Within HSE06, trigonal Y2TeO6 (space group P321, #150) is found to have a volume of 14 Å3/atom. Measurements on Y2TeO6 (P212121) find a volume of 13.08 Å³/atom (293 K, diffraction).
TiTa8V (space group R-3m) was studied in r²SCAN, where its volume equals 18 Å3/atom.
Ba2PdRhO6 (space group C2/m) was studied in r²SCAN, where its volume equals 14 Å3/atom.
orthorhombic PtI2 (space group Pnnm, #58) was studied in r²SCAN, where its volume equals 38 Å3/atom.
AgZnAl2 (space group P2/m) was studied in r²SCAN, where its volume equals 16 Å3/atom.
Within r²SCAN, orthorhombic TaWSi (space group Pnma, #62) is found to have a volume of 15 Å3/atom.
Within AM05, cubic Cs2NaInCl6 (space group Fm-3m, #225) is found to have a volume of 30 Å3/atom.
orthorhombic Cu2Au (space group Cmcm, #63) was studied in r²SCAN, where its volume equals 14 Å3/atom.
tetragonal Ti2Si3C5 (space group I-4m2, #119) was studied in LDA, where its volume equals 11 Å3/atom.
C14H9I (space group Pnma) (at 3 GPa) was studied in rVV10, where its volume equals 10 Å3/atom. When C14H9I (Pnma) at ambient pressure is measured, the volume is 11.48 Å³/atom (293 K, diffraction).
Within r²SCAN, monoclinic SnBrF (space group P21, #4) is found to have a volume of 28 Å3/atom.
Within r²SCAN, BaAg2CuF8 (space group I-4) (at 15 GPa) is found to have a volume of 12 Å3/atom.
Within r²SCAN, monoclinic Sc6PSe2S3 (space group C2/m, #12) is found to have a volume of 19 Å3/atom.
spinel LiTi2O4 (space group Fd-3m) was studied in PBE+D3, where its volume equals 10 Å3/atom. In the lab, LiTi2O4 (Fd-3m) shows a volume of 10.55 Å³/atom (diffraction).
Within r2SCAN+rVV10, triclinic Nb2SiTe4 (space group P-1, #2) is found to have a volume of 26 Å3/atom.
triclinic AcHgH2F8 (space group P-1, #2) was studied in r²SCAN, where its volume equals 13 Å3/atom.